{"formula": "tetragonal Ta3Ga2", "sg": "P4/mbm, No. 127", "xc": "DFT (r2SCAN)", "ρ_calc [g/cm3]": 13.80, "E_compound − E_competing phases [meV per atom]": -40, "cohesive energy of the solid [eV/atom]": 6.23, "total DOS at the Fermi energy [per eV per atom]": 0.29}
{"formula": "orthorhombic FePtB", "sg": "Cmcm, No. 63", "xc": "DFT (r2SCAN)", "remark": "the magnetic order is undecided", "site magnetic moment (max.) [μ_B]": 2.54, "μ_0M [T]": 0.00, "magnitude of the spin polarisation of the Fermi-level density of states [%]": 0.00, "ferromagnetic stabilization energy relative to the lowest competing magnetic order [meV per magnetic atom]": -3}
{"formula": "BiMgO3", "sg": "R-3", "xc": "DFT (r2SCAN)", "elastic stiffness constant C11 [GPa]": 237, "elastic stiffness constant C12 [GPa]": 90.1, "elastic stiffness constant C13 [GPa]": 81.7, "elastic stiffness constant C33 [GPa]": 213, "elastic stiffness constant C44 [GPa]": 67.7, "elastic stiffness constant C14 [GPa]": -2.9}
{"formula": "Sr2In3Sn", "sg": "Cm", "xc": "DFT (r2SCAN)", "Bader volume averaged over Sr sites [Å³]": 21.7, "Bader volume averaged over In sites [Å³]": 33.3, "Bader volume averaged over Sn sites [Å³]": 38.2}
{"formula": "a-(In2O3)0.235(SnO2)0.444(ZnO)0.321", "xc": "r2SCAN+rVV10", "remark": "a learned potential made the glass; this method failed its lab check; its conductivities tend to be low", "vibrational thermal conductivity at 600 K in the Allen–Feldman model [W m⁻¹ K⁻¹]": 0.896}
{"formula": "Sr2La2MgTi3O12", "sg": "P21/c", "xc": "DFT (r2SCAN)", "m_e*[001] [m_0]": 0.48, "electron effective mass m_e* along the b direction [m_0]": 0.52}
{"formula": "tetragonal B2PAs", "sg": "P-4m2, No. 115", "case": "biaxially strained by -0.75% in the (100) plane", "xc": "PET-OMat-S (machine-learned potential)", "strain energy E_s [meV per atom]": 1.624, "average in-plane stress (σ_xx + σ_yy)/2 (tensile > 0) [GPa]": -2.738}
{"formula": "monoclinic LiBa4Mo2N7", "sg": "P2/c, No. 13", "xc": "r2SCAN + SOC", "VB spin splitting [meV]": 0.00, "linear-in-k valence-band spin-splitting parameter [eV Å]": 0.00, "SOC-induced conduction-band spin splitting [meV]": 0.00, "spin-splitting parameter α of the conduction band [eV Å]": 0.00}
{"formula": "Ni2In-type MnCoGe", "xc": "PBEsol+DMFT", "largest persistent d-electron local moment in the paramagnet [μ_B]": 3.139, "maximum short-time (τ = 0) d-shell moment [μ_B]": 3.380}
{"formula": "C2H5ClN6PbS", "sg": "P21/c", "xc": "r2SCAN+rVV10", "mean atoms-in-molecules (AIM) charge on Pb [e]": 1.29, "mean atoms-in-molecules (AIM) charge on C [e]": 1.20, "mean atoms-in-molecules (AIM) charge on N [e]": -0.83, "mean atoms-in-molecules (AIM) charge on H [e]": 0.44, "mean atoms-in-molecules (AIM) charge on S [e]": -0.14, "mean atoms-in-molecules (AIM) charge on Cl [e]": -0.75}
{"formula": "Al2NP", "sg": "P3m1", "case": "at 7.5 GPa", "xc": "DFT (r2SCAN)", "remark": "without LO-TO splitting", "ω_max(Γ) [cm^-1]": 703}
{"formula": "orthorhombic LaTi2CoIr", "sg": "Cmcm, No. 63", "xc": "MACE-MPA-0 (machine-learned potential)", "wavenumber of the lowest-lying optical phonon at the Brillouin zone centre (negative if imaginary) [cm^-1]": 67.73}
{"formula": "tetragonal Ti7Sn", "sg": "I4/mmm, No. 139", "case": "lattice parameters set to V7Sn values", "xc": "hybrid DFT (HSE06)", "bulk modulus [GPa]": 230}
{"formula": "Ni5Sb2", "sg": "C2/m", "xc": "DFT (r2SCAN)", "elastic stiffness constant C44 [GPa]": 67.9, "elastic stiffness constant C55 [GPa]": 55.5, "elastic stiffness constant C66 [GPa]": 67.7, "elastic stiffness constant C15 [GPa]": -5.6, "elastic stiffness constant C25 [GPa]": -5.5, "elastic stiffness constant C35 [GPa]": 14.1}
{"formula": "hexagonal BaIrGa2", "sg": "P63/mmc, No. 194", "xc": "vdW-DF-cx", "remark": "doubtful: it includes the strain energy of another functional's geometry", "formation energy per atom [eV/atom]": -0.5}
{"formula": "monoclinic Cu2UBr6", "sg": "C2/c, No. 15", "xc": "r2SCAN+rVV10", "formation energy per atom [eV/atom]": -1.1}
{"formula": "beta-Al2Te3", "xc": "r2SCAN+rVV10", "bulk modulus [GPa]": 18}
{"formula": "tetragonal Rb2TeCl2Br4", "sg": "I4/m, No. 87", "xc": "r2SCAN+D4", "remark": "doubtful", "harmonic mean of the directional hole effective masses [m_0]": 1.322}
{"formula": "orthorhombic CsO", "sg": "Cmce, No. 64", "case": "under uniaxial strain of +2.25% in the [010] direction, other dimensions fixed", "xc": "DFT (PBEsol)", "remark": "without LO-TO splitting", "ω_max(Γ) [cm^-1]": 833, "measured": "unstrained CsO (Immm): highest zone-centre phonon = 742.5 cm⁻¹ (powder, Raman)"}
{"formula": "hexagonal YNiP", "sg": "P63/mmc, No. 194", "xc": "DFT (r2SCAN)", "lightness in the CIE L*a*b* color space": 69, "CIELAB a*": 12, "color parameter b*": 12, "chroma C*": 17}
{"formula": "triclinic Rb2IF5", "sg": "P-1, No. 2", "xc": "DFT (r2SCAN)", "formation energy per atom [eV/atom]": -2.2}
{"formula": "trigonal Zn3Se2Te", "sg": "P3m1, No. 156", "xc": "DFT (PBEsol)", "calculated minimum direct band gap [eV]": 0.522}
{"formula": "tetragonal MgHfCo2", "sg": "P4/mmm, No. 123", "xc": "DFT (r2SCAN)", "total magnetic moment per atom [μ_B/atom]": 0.0}
{"formula": "SiAs", "sg": "I4mm", "xc": "PET-OMat-S (machine-learned potential)", "wavenumber of the lowest-lying optical phonon at the Brillouin zone centre (negative if imaginary) [cm^-1]": 219.9}
{"formula": "La3YTe6", "sg": "P21/c", "xc": "r2SCAN+rVV10", "volume [Å³/atom]": 36}
{"formula": "cubic PuZrF6", "sg": "Fm-3m, No. 225", "xc": "DFT (r2SCAN)", "volume [Å³/atom]": 22}
{"formula": "tetragonal ordered ZnTe0.5S0.5", "sg": "P-4m2, No. 115", "xc": "DFT (r2SCAN)", "average on-site force constant of Zn [N/m]": 92, "average on-site force constant of Te [N/m]": 144, "average on-site force constant of S [N/m]": 122}
{"formula": "trigonal ordered Mg0.5Hg0.5S", "sg": "P3m1, No. 156", "case": "native S interstitial", "xc": "r2SCAN with HSE06 band edges", "remark": "further charges may be stable", "ZPL of the conduction-band-to-defect transition (initial charge state +2) [eV]": 1.22, "classical barrier height E_b for radiationless electron capture at defect charge +2 [eV]": 0.02}
{"formula": "orthorhombic MgInCl3", "sg": "Pnma, No. 62", "xc": "r2SCAN+rVV10", "E_above_hull [meV per atom]": 0.0, "cohesive energy of the solid [eV/atom]": 3.42, "ρ_calc [g/cm3]": 3.37}
{"formula": "AgC3N2H6S", "sg": "P-1", "xc": "r2SCAN and r2SCAN+rVV10", "static k value": 5}
{"formula": "orthorhombic Ba3Ag4In4", "sg": "Immm, No. 71", "xc": "DFT (r2SCAN)", "Bader volume averaged over Ba sites [Å³]": 29.6, "Bader volume averaged over Ag sites [Å³]": 29.7, "Bader volume averaged over In sites [Å³]": 30.5}
{"formula": "HgCd3Te4", "sg": "P-43m", "case": "Hg on Cd's site, in the growth that favours it most", "xc": "r2SCAN+rVV10 with HSE06 band edges", "energy of defect formation with the Fermi level at the gap centre [eV]": 0.00}